Computed values

compound  space group  system  method  remark  cell volume per atom [Å³/atom]  experiment
cubic BiMg3I3  I4132  -  r2SCAN+rVV10  -  31.1  -
tetragonal CoPd2Ni  P4/mmm  -  GGA-PBEsol  -  12.7  -
Cd2Hg4S3Se3  Cm  -  r²SCAN  -  27.6  -
orthorhombic C2HCuN4O2  P212121  -  r2SCAN+rVV10  -  11.5  volume = 12.08 Å³/atom (296 K, diffraction)
Ca2La2Ir  P4/mmm  -  optB88-vdW  -  36.3  -
V0.233Mn0.767B  Cmcm  random alloy  r²SCAN  -  8.6  -
KPu2Br8  P-1  -  r2SCAN+U  -  36.9  -
triclinic C12H12N2O5S  P-1  -  r2SCAN+rVV10  -  9.3  -
trigonal Pt9LiAg2  P-3m1  +1.6% biaxial strain in the (0001) plane  SevenNet-0 (machine-learned potential)  -  15.9  -
trigonal TiWAl10  P312  -  r²SCAN  -  15.5  -
cubic Hf3NbN4  Pm-3m  -  r²SCAN  -  11.4  -
hexagonal GdAgSi  P-62m  -  r²SCAN  -  20.4  -
hexagonal GaZr3N2  P63/mmc  -  r2SCANh  -  14.6  -
orthorhombic Ag2AuTe3  Immm  -  r²SCAN  -  24.6  -
In3AlP2As2  Amm2  -  r2SCAN+D3(BJ)  -  25.3  -
cubic perovskite KTaO3  -  +1% biaxial strain in the (110) plane  GGA-PBEsol  -  12.9  unstrained KTaO3 (Pm-3m): volume = 12.69 Å³/atom (298 K, diffraction)
monoclinic ordered CeBr0.5Cl2.5  Pm  -  r2SCAN+U  -  27.2  -
AgCdCr2V2Se8  Imm2  -  r2SCAN+rVV10  -  21.9  -
triclinic SrMoW5S8  P1  -  GGA-PBEsol  -  18.4  -
tetragonal Ti2Rh9Pd  P4/mmm  -  r²SCAN  -  14.0  -
antiperovskite Cr3PtN  -  -  HSE  not the ground state; doubtful  10.9  -
Hf2SiN4  Pnma  -  r²SCAN  -  10.8  -
BaSrF4  P4/mmm  -  GGA-PBEsol  -  17.6  -
trigonal CoAlIrO6  P-31c  -  r2SCAN+U  -  10.0  -
hexagonal Y5Sc  P-62m  -  r²SCAN  -  32.2  -
trigonal MoZr2C3  P3m1  -  GGA-PBEsol  -  14.8  -
InSnVCl6  P312  -  r2SCAN+U+rVV10  -  29.1  -
Ca2AgGaTe4  I-42m  -  r2SCAN+rVV10  -  36.6  -
orthorhombic InSn2SbTe5  Cmc21  -  r2SCAN+rVV10  -  33.2  -
δ-HfN  -  -  RPBE  -  12.0  volume = 11.53 Å³/atom (diffraction)
monoclinic H3PO4  Cm  at 1 GPa  HSE06+D3  -  8.9  H3PO4 (P212121) at ambient pressure: volume = 8.90 Å³/atom (295 K, diffraction)
cubic Li3Sb  Fm-3m  -  r2SCAN+D3(BJ)  -  16.9  volume = 17.64 Å³/atom (diffraction)